{"formula": "Nb2Ba3O8", "sg": "Cm, no. 8", "xc": "r2SCAN+rVV10", "computed band gap [eV]": 5.21}
{"formula": "TiAl", "sg": "P-3m1", "case": "(10-10) surface, 5.1 Å film", "xc": "DFT-r2SCAN", "density of states within about 0.2 eV of the Fermi level [states/eV per atom]": 1.185}
{"formula": "Hg3Li3Na2", "sg": "P63/mcm, no. 193", "xc": "r2SCAN, from the optical spectrum", "plasma energy of the free electrons [eV]": 4.76}
{"formula": "AlTa", "sg": "Pm-3m, no. 221", "xc": "DFT-PBEsol", "formation energy [eV per atom]": 0.09, "lab value": "AlTa (phase not stated): formation enthalpy -19.2 kcal/mol (298 K)"}
{"formula": "tetragonal BaO2", "xc": "DFT-PBEsol", "volume [Å³ per atom]": 16.0, "lab value": "volume 16.33 Å³/atom (diffraction)"}
{"formula": "ZnIrGe", "sg": "P4/nmm, no. 129", "xc": "the learned potential PET-MAD, at its own relaxed structure and not DFT's", "volume in a learned potential, at its own relaxed structure [Å³ per atom]": 15.80, "formation energy in a learned potential, at its own relaxed structures [eV per atom]": -0.295, "energy above rivals in a learned potential, at its own relaxed structures [meV per atom]": 15}
{"formula": "In2MgNa", "sg": "P4/mmm, no. 123", "xc": "DFT-r2SCAN", "volume [Å³ per atom]": 24.3}
{"formula": "ZnMgO2", "sg": "R-3m, no. 166", "xc": "PBE0@PBE", "computed band gap [eV]": 5.18, "lab value": "ZnMgO2 (alloy, P63mc): band gap 4.5 eV (film)"}
{"formula": "Zn2GeO4", "sg": "Pbam, no. 55", "xc": "DFT-HSE06", "computed band gap [eV]": 3.49, "lab value": "Zn2GeO4 (willemite, R-3): band gap 4.6 eV"}
{"formula": "InTi2C", "sg": "P63/mmc, no. 194", "xc": "DFT (LDA)", "density of states within about 0.2 eV of the Fermi level [states/eV per atom]": 0.308}
{"formula": "CsNb2HO5", "sg": "P41212", "case": "no spin", "xc": "DFT-r2SCAN", "volume [Å³ per atom]": 15.8}
{"formula": "Ca2AsBr", "sg": "I41/amd", "xc": "DFT-r2SCAN", "density [g/cm³]": 3.49}
{"formula": "VCrLi2O4", "sg": "P4122, no. 91", "xc": "DFT-r2SCAN", "density [g/cm³]": 4.33, "energy above competing phases [meV/atom]": 21, "cohesive energy [eV/atom]": 5.32}
{"formula": "Os2EuB2", "sg": "Fddd, no. 70", "xc": "DFT-r2SCAN", "largest atomic moment [μB]": 6.55, "magnetisation [T]": 0.96, "size of the spin polarisation at Fermi level [%]": 55, "lead of parallel spins over the best other order [meV per magnetic atom]": 21}
{"formula": "HgGeSe2", "case": "two-dimensional structure", "xc": "DFT-HSE06", "remark": "doubtful: the step to a band edge, which was taken from another method's bands, may not hold here", "computed band gap [eV]": 0.53}
{"formula": "WVNaO6", "sg": "R3, no. 146", "xc": "r2SCAN+rVV10", "density [g/cm³]": 5.54, "cohesive energy [eV/atom]": 5.90}